Calculated properties

α-CsCl, (1 1 0) facet, 17.2 Å thick film | HSE06@PBE | calculated direct gap Eg,dir: 5.688 eV; vs experiment: bulk CsCl (Pm-3m): band gap = 8.3 eV
stishovite (SiO2), pressurized to 8 GPa | B3LYP | calculated direct gap Eg,dir: 8.281 eV; vs experiment: SiO2 (P42/mnm) at ambient pressure: optical gap = 8.75 eV (single crystal, 290 K, optical absorption threshold)
rock-salt BaS (space group Fm-3m), +0.75% biaxial strain in the (111) plane | GW (G₀W₀@PBE) | calculated direct gap Eg,dir: 3.595 eV; vs experiment: unstrained BaS (NaCl type, Fm-3m): smallest direct gap = 3.94 eV (single crystal, 2 K, direct gap at X point)
Ca2BiNbO6 (space group Amm2) | HSE06@PBE | calculated direct gap Eg,dir: 4.528 eV